{"formula": "CuAg2PTe4", "sg": "I-4, tetragonal", "xc": "N12-SX", "theoretical E_g (direct) [eV]": 0.522}
{"formula": "Ga2In2S5Se", "sg": "C2, monoclinic", "case": "ε = -4.5% along [100], all other strain components zero", "xc": "SCAN0", "theoretical E_g (direct) [eV]": 2.392}
{"formula": "Li3Na3TePo2", "sg": "Imm2, orthorhombic", "xc": "HISS+SOC", "theoretical E_g (direct) [eV]": 2.124}
{"formula": "KTlSeS", "sg": "Ima2", "case": "+2.25% uniaxial strain along [010]", "xc": "HSE06", "theoretical E_g (direct) [eV]": 2.121}
{"formula": "VSc2PO8", "sg": "I-4m2, tetragonal", "case": "pressurized to 1.5 GPa", "xc": "AM05", "theoretical E_g (direct) [eV]": 2.851, "expt.": "ScV0.5P0.5O4 (alloy, I41/amd) at ambient pressure: band gap 3.46 eV (295 K, diffuse reflectance)"}
{"formula": "GaInB2N4", "sg": "I-42m, tetragonal", "case": "ε = +1.6% along [001], all other strain components zero", "xc": "HSE06", "theoretical E_g (direct) [eV]": 3.122}
{"formula": "HfSSe", "sg": "P21/m, monoclinic", "xc": "MGGAC", "theoretical E_g (direct) [eV]": 1.396}
{"formula": "LuCsSe2", "sg": "P63/mmc, hexagonal", "xc": "HSE06", "theoretical E_g (direct) [eV]": 3.337}
{"formula": "Zr3GeO8", "sg": "P-43m, cubic", "xc": "DD-r2SCANH", "theoretical E_g (direct) [eV]": 6.457}
{"formula": "cassiterite (stannic oxide)", "case": "applied [100]–[001] shear of +1.5%", "xc": "r2SCAN", "theoretical E_g (direct) [eV]": 1.730, "expt.": "SnO2 (P42/mnm): band gap 3.6 eV (n-type)"}
{"formula": "α-germanium monotelluride", "sg": "R3m, rhombohedral", "case": "applied [0001]–[1-100] shear of +1.5%", "xc": "r2SCAN", "theoretical E_g (direct) [eV]": 0.856}
{"formula": "Pb4SSeTe2", "sg": "Imma, orthorhombic", "case": "applied [010]–[001] shear of +3%", "xc": "HSE06", "theoretical E_g (direct) [eV]": 0.854}